formula; symmetry; system; observed; method; remark; result
ordered Si₀.₅Ge₀.₅; Pmna, orthorhombic; -; -; GFN1-xTB (tight binding); -; maximum phonon frequency at Γ (simulation cell) 437.4 cm-1
CdDy₂Ge₂; P4/mbm, tetragonal; -; -; r2SCAN+SOC; The undoped crystal's own electrons and holes change the coefficient by 10 μV/K or more up to 10²¹ per cm³ at 300 K, up to 10²¹ at 600 K and up to 10²¹ at 900 K, and the second set's often at heavier doping and lower temperature too. Those values hang on the overlap, and on giving electrons and holes the same relaxation time. r2SCAN can close a real gap. In the DFT code and without spin-orbit coupling, HSE06 gives these bands no gap; "ratio of a-axis electrical conductivity to relaxation time at 300 K without doping 150 ×10¹⁸ per Ω m s; ratio of a-axis electrical conductivity to relaxation time at 600 K without doping 150 ×10¹⁸ per Ω m s; ratio of a-axis electrical conductivity to relaxation time at 900 K without doping 150 ×10¹⁸ per Ω m s; undoped electrical conductivity over relaxation time along the c axis at 300 K 230 ×10¹⁸ per Ω m s; undoped electrical conductivity over relaxation time along the c axis at 600 K 230 ×10¹⁸ per Ω m s; undoped electrical conductivity over relaxation time along the c axis at 900 K 230 ×10¹⁸ per Ω m s"
monoclinic InVO4; C2/m; -; -; optB88-vdW; doubtful: it includes the strain energy of another functional's geometry; E_form -2.24 eV per atom
AlZn₂Y₂; P4/mbm, tetragonal; (100) surface plane, 10.4 Å film; -; r²SCAN; -; electron work function 2.97 eV
Ca₅Si₂N₆; C2/m, monoclinic; Fe_Ca, site 4i at 0.09 0 0.71; -; r2SCAN with HSE06 band edges; -; "number of singly occupied orbitals in the +2 charge state 4; number of singly occupied orbitals in the +1 charge state 3; number of singly occupied orbitals in the 0 charge state 4; number of singly occupied orbitals in the -1 charge state 3; number of singly occupied orbitals in the -2 charge state 2"
α-beryllium oxide; -; -; volume = 6.90 Å³/atom (diffraction); PBEsol, at 300 K with vibrations, on the crystal relaxed again in that; -; cell volume per atom 7.0 A^3/atom
CrB(010) [Cmcm]/GeS(100) [Pnma]; -; -; -; r2SCAN+rVV10; -; "shortest film–substrate distance 2.10 Å; interface dipole barrier 0.746 eV"
InMg₂SbN₄; Pmn2₁, orthorhombic; Al_Mg, in equilibrium with the phases into which the crystal would decompose; -; r2SCAN with HSE06 band edges; -; formation energy for EF in the middle of the band gap -0.15 eV
hilgardite-3A (Ca₂B₅O₉Cl·H₂O); P1, triclinic; -; -; r²SCAN; -; E_form -2.58 eV per atom
C₉H₁₆B₁₀O; P1̄, triclinic; -; -; r2SCAN+rVV10; -; "m*_DOS (electrons) 7.7 m₀; NC (300 K) 5.3e+20 cm^-3; energy difference between the first and second conduction bands 0.03 eV; effective mass of a hole (m*h) 6.8 m₀; density-of-states mass md* for holes 8.2 m₀; effective density of states for holes at T = 300 K 5.9e+20 cm^-3"
Ru₇Co; Fm3̄m, cubic; -; -; r²SCAN; -; electronic density of states near the Fermi level (within about 0.2 eV) 0.951 states/eV per atom
Sn₃TaSSe₇; P3m1, trigonal; -; -; r2SCAN+D3(BJ)+SOC; -; electronic density of states near the Fermi level (within about 0.4 eV) 0.207 states/eV per atom